DFT results

Q: What does PBEsol+DMFT give for CuPt4Ni4 in I4/mmm?
A: The electronic heat capacity coefficient γ is 82.035 mJ/(mol K²).

Task: estimate the r2SCAN result for ZnScRhO4 in Imma.
Answer: vibrational entropy (50 K) 5.6 J/(mol K), vibrational entropy (100 K) 26.6 J/(mol K), vibrational entropy (200 K) 77.0 J/(mol K), vibrational entropy (298 K) 123.9 J/(mol K), vibrational entropy (600 K) 228.2 J/(mol K) and vibrational entropy (1000 K) 313.6 J/(mol K)

Task: estimate the PBEsol+DMFT result for the (100) surface of Mn2BaC2 in I4/mmm (film thickness 8.9 Å).
Answer: electronic heat capacity coefficient γ 23.750 mJ/(mol K²)

Task: estimate the PET-MAD, harmonic, at constant volume, on a structure that the potential relaxed and DFT didn't result for TiCrSrO6 in P-1.
Answer: harmonic heat capacity at 298 K by a learned potential 166.5 J/(mol K)

Task: estimate the r2SCAN result for Pm2Ce3LaN6 in C2/m.
Answer: energy above hull 3 meV/atom, states at Fermi level 0.54 per eV per atom, unenhanced Sommerfeld coefficient 15.1 mJ/(mol K²), density 7.73 g/cm³ and net moment without the 4f moments of Pm 0.00 μB per formula unit

Measurements on BaB2O4 (R3c) find a heat capacity of 111 J/(mol K) (β, single crystal, 298 K).
Q: What does r2SCAN give for beta-BaB2O4?
A: The isochoric heat capacity (50 K) is 28.7 J/(mol K), the isochoric heat capacity (100 K) is 56.0 J/(mol K), the isochoric heat capacity (200 K) is 85.4 J/(mol K), the isochoric heat capacity (298 K) is 106.4 J/(mol K), the isochoric heat capacity (600 K) is 143.5 J/(mol K) and the isochoric heat capacity (1000 K) is 161.0 J/(mol K).

Task: estimate the PBEsol+DMFT result for PdAu3 in I4/mmm (in the Au3Cu lattice).
Answer: electronic heat capacity coefficient γ 2.572 mJ/(mol K²)

In the lab, Rh3LaSi2 (Imma) shows a Sommerfeld coefficient of 3 mJ/(mol K²) (below about 7 K, from the heat capacity, on a polycrystal).
Task: estimate the r2SCAN result for Rh3LaSi2 in Imma.
Answer: energy above hull 0.0 meV/atom, cohesive energy 6.05 eV/atom, states at Fermi level 0.16 per eV per atom, unenhanced Sommerfeld coefficient 2.28 mJ/(mol K²) and density 8.49 g/cm³

Q: What does r2SCAN give for NaTlS2 in R-3m?
A: The vibrational entropy (50 K) is 20.4 J/(mol K), the vibrational entropy (100 K) is 55.2 J/(mol K), the vibrational entropy (200 K) is 110.4 J/(mol K), the vibrational entropy (298 K) is 147.2 J/(mol K), the vibrational entropy (600 K) is 215.2 J/(mol K) and the vibrational entropy (1000 K) is 265.6 J/(mol K).

Task: estimate the r2SCAN result for Sc3Sb2S in P-3m1.
Answer: energy above hull 63 meV/atom, cohesive energy 4.75 eV/atom, states at Fermi level 0.32 per eV per atom, unenhanced Sommerfeld coefficient 4.50 mJ/(mol K²), density 5.01 g/cm³ and formation energy with spin-orbit coupling -1.399 eV/atom

As measured, NbAlO4 (C2/m) has a heat capacity of 98.88 J/(mol K) (polycrystal, 273 K, DSC).
Q: What does PET-OMAD-S (machine-learned potential) give for NbAlO4 in P2/c?
A: The lowest optical phonon at the zone centre (negative if imaginary) is 149.4 cm⁻¹, the mean linear thermal expansion coefficient at 300 K is 5.439 10⁻⁶/K, the mean Grüneisen parameter at 300 K is 1.090, the heat capacity at constant pressure at 300 K is 107.40 J/(mol K) and the entropy at 298.15 K is 88.14 J/(mol K).

Q: What does r2SCAN+U give for VCu4Cl6F in Cm?
A: The energy above hull is 130 meV/atom, the states at Fermi level is 0.53 per eV per atom, the unenhanced Sommerfeld coefficient is 15.0 mJ/(mol K²) and the density is 3.51 g/cm³.

Q: What does r2SCAN+rVV10 give for BeCdTe2 in Cm?
A: The vibrational entropy (50 K) is 26.8 J/(mol K), the vibrational entropy (100 K) is 62.4 J/(mol K), the vibrational entropy (200 K) is 113.2 J/(mol K), the vibrational entropy (298 K) is 148.4 J/(mol K), the vibrational entropy (600 K) is 214.4 J/(mol K) and the vibrational entropy (1000 K) is 264.8 J/(mol K).

Q: What does PBEsol+DMFT give for Ni4MgSb in F-43m?
A: The electronic heat capacity coefficient γ is 17.442 mJ/(mol K²).

Task: estimate the r2SCAN result for Ag4Sc5Si6 in Immm.
Answer: energy above hull 58 meV/atom, cohesive energy 4.50 eV/atom, states at Fermi level 0.42 per eV per atom, unenhanced Sommerfeld coefficient 14.8 mJ/(mol K²) and density 5.19 g/cm³

Q: What does PBEsol+DMFT give for Co3MnHf2 in R-3m ((0001)-plane biaxial strain: -1%)?
A: The electronic heat capacity coefficient γ is 47.646 mJ/(mol K²).